L-Mg2NF (at 5 GPa) was studied in r2SCAN meta-GGA (remark: without LO-TO splitting), where its highest zone-center phonon frequency equals 620 cm-1. Zn4Cu4Zr3 [C2/m, monoclinic] was studied in r2SCAN meta-GGA, where its mean Bader charge (Zr) equals 1.44 e, its mean Bader charge (Cu) equals -0.62 e and its mean Bader charge (Zn) equals -0.45 e. Within r2SCAN meta-GGA, IrCaO3 [P6_322, hexagonal] is found to have a unscreened plasma energy of free electrons of 2.71 eV, a least unscreened plasma energy over polarisations of 0.58 eV, a lowest plasmon of 1.99 eV, a width of clear window above plasmon of 1.53 eV, a sunlight absorbed by an opaque piece of 72 % and a daylight through a 10 nm film of 95 %. Sn2NbTe2S2Se2 [Cm, monoclinic] was studied in rVV10, where its volume equals 28 Å³/atom. Within r2SCAN+U, PtCuNaO4 [C2/m, monoclinic] is found to have a largest spin moment within a sphere of 0.70 μB and a best other order less best altermagnet of -34 meV per magnetic atom. Co2NiPdN [P4/mmm] was studied in r2SCAN meta-GGA, where its formation energy equals 0.0 eV/atom. Within r2SCAN+SOC, electrons in the conduction band of InKRb2F6 [I4/m, tetragonal] is found to have a Seebeck coefficient at 300 K (doping 1e+18 per cm³) of -421 μV/K, a Seebeck coefficient at 300 K (doping 1e+19 per cm³) of -229 μV/K and a Seebeck coefficient at 300 K (doping 1e+20 per cm³) of -77 μV/K. Within r2SCAN meta-GGA, Nb2ZrBaO8 [P-3m1, trigonal] is found to have a mean Bader basin volume (Ba) of 25.5 Å³, a mean Bader basin volume (Zr) of 10.1 Å³, a mean Bader basin volume (Nb) of 12.0 Å³ and a mean Bader basin volume (O) of 18.9 Å³. Electrons in the conduction band of cubic Rb2S was studied in HSE06+SOC, where its highest power factor over relaxation time (300 K) equals 2.5 ×10¹⁰ W/(m K² s), its highest power factor over relaxation time (600 K) equals 6.9 ×10¹⁰ W/(m K² s) and its highest power factor over relaxation time (900 K) equals 12 ×10¹⁰ W/(m K² s). Within RPBE, the tetragonal Fe2B(103) surface is found to have a surface energy of 2.6 J/m2. W2CSe2 [R-3m] was studied in r2SCAN+D3(BJ), where its density of states within about 0.2 eV of the Fermi level equals 0.333 states/eV per atom. SrAu2In [P63/mmc] was studied in r2SCAN meta-GGA, where its interband ε2 (3 eV) equals 6.9 and its interband ε2 (5 eV) equals 4.6. Ta2Zn2CuO8 [C2/c, monoclinic] was studied in r2SCAN meta-GGA, where its theoretical least direct gap equals 0.85 eV and its theoretical band gap with spin-orbit coupling equals 0.85 eV. Within r2SCAN with HSE06 band edges, an aluminum self-interstitial (Al_i) in ordered In0.5Al0.5P [P-4m2, tetragonal] (remark: further charges may be stable) is found to have a unpaired electrons (charge +3) of 0.00, a unpaired electrons (charge +2) of 1, a unpaired electrons (charge +1) of 0.00 and a unpaired electrons (charge -1) of 0.00. amorphous hafnium tantalum oxide (Ta/(Hf+Ta) = 0.38) was studied in r2SCAN+rVV10 (remark: a learned potential made the glass; this method failed its lab check; its conductivities tend to be low), where its Allen-Feldman thermal conductivity (100 K) equals 0.395 W/(m K), its Allen-Feldman thermal conductivity (150 K) equals 0.542 W/(m K), its Allen-Feldman thermal conductivity (200 K) equals 0.656 W/(m K), its Allen-Feldman thermal conductivity (250 K) equals 0.742 W/(m K), its Allen-Feldman thermal conductivity (400 K) equals 0.887 W/(m K) and its Allen-Feldman thermal conductivity (500 K) equals 0.934 W/(m K). Holes in ZnVO3F [P21/m] was studied in HSE06+SOC, where its highest power factor over relaxation time (300 K) equals 42 ×10¹⁰ W/(m K² s), its highest power factor over relaxation time (600 K) equals 52 ×10¹⁰ W/(m K² s) and its highest power factor over relaxation time (900 K) equals 54 ×10¹⁰ W/(m K² s). Within r2SCAN+SOC, Hf9Zr13Ta2N24 [P31m] (middle pair) (remark: doubtful: it includes the strain energy of another functional's geometry) is found to have an interaction energy of the pair (negative for attraction) of -0.038 eV. IrNiGe2 [Pmc2_1, orthorhombic] was studied in r2SCAN meta-GGA, where its states at the Fermi level per eV per atom of its element (Ni 3d) equals 0.31, its states at the Fermi level per eV per atom of its element (Ir 5d) equals 0.35, its states at the Fermi level per eV per atom of its element (Ge 4s) equals 0.037 and its states at the Fermi level per eV per atom of its element (Ge 4p) equals 0.17. Within r2SCAN+rVV10, CdIr3La6 [P2_1/m, monoclinic] (remark: with most of the surface rearranged) is found to have an elongation of the equilibrium shape of 1.25, a flatness of the equilibrium shape of 1.091, a share of the equilibrium shape on its main form of face of 25 %, a mean surface energy of the equilibrium shape of 0.85 J/m², a formation energy of a 5 nm particle of -0.389 eV per atom and a sphericity of the equilibrium shape of 0.90. Within r2SCAN+rVV10, Ta2Ba3Se9 [P2_1/c, monoclinic] is found to have a nearest neighbours (Ta–Se) of 2.39 Å, a nearest neighbours (Se–Se) of 2.55 Å and a nearest neighbours (Ba–Se) of 3.30 Å. Within r2SCAN meta-GGA, BaAl4 [I4/mmm] is found to have a net magnetic moment of 0.0 μB/atom. CrY2LiO6 [P2_1/c, monoclinic] was studied in r2SCAN+U, where its electron mass (along b) equals 1.8 m_e, its electron mass (along c) equals 6.2 m_e and its electron mass (normal to the bc plane) equals 24 m_e. Within r2SCAN+rVV10, KNbSe2 [P21/m] is found to have a volume of 23 Å³/atom. Experiment gives KNbSe2 (P63/mmc) a volume of 22.34 Å³/atom (diffraction). Within r2SCAN meta-GGA, CaScGa [P4/nmm] is found to have a states at the Fermi level per eV per atom of its element (Ca 3d) of 0.046, a states at the Fermi level per eV per atom of its element (Sc 3d) of 0.080, a states at the Fermi level per eV per atom of its element (Ga 4s) of 0.001 and a states at the Fermi level per eV per atom of its element (Ga 4p) of 0.26. Within r2SCAN+rVV10, BaAu2SiS4 [I222] is found to have a formation energy of -1.0 eV/atom. NaBeSb [P63/mmc] (at 600 K) was studied in r2SCAN meta-GGA, where its lattice thermal conductivity (a) equals 3.9 W/(m K), its lattice thermal conductivity (b) equals 3.9 W/(m K) and its lattice thermal conductivity (c) equals 0.64 W/(m K). IrZrHf2 [P4/mmm, tetragonal] was studied in r2SCAN meta-GGA, where its field gradient's asymmetry (Hf) equals 0.00, its field gradient Vzz (Zr) equals 4.74 ×10²¹ V/m² and its field gradient's asymmetry (Zr) equals 0.00. A neutral Y-on-Pt antisite (site 2 of 5) in Y2Pt8P [Cm] (33-atom cell, from the pure elements) was studied in SevenNet-0 (machine-learned potential), where its formation energy equals -0.3 eV. Within mTASK, a sheet of WMoS3Se [Pmc21] (2 layers) (remark: doubtful) is found to have a surface electron affinity of 4.3 eV. Within r2SCAN meta-GGA, SrGaSn [P63/mmc] is found to have a plasma energy (a) of 1.6 eV and a plasma energy (c) of 2.4 eV. Within r2SCAN meta-GGA, LiP7 [I4_1/acd, tetragonal] is found to have a formation energy of -0.2 eV/atom. Within r2SCAN+U, ordered Na0.5Li0.5NiF3 [R3, rhombohedral] is found to have an electron mass (in the ab plane) of 8.3 m_e and an electron mass (along c) of 5.1 m_e.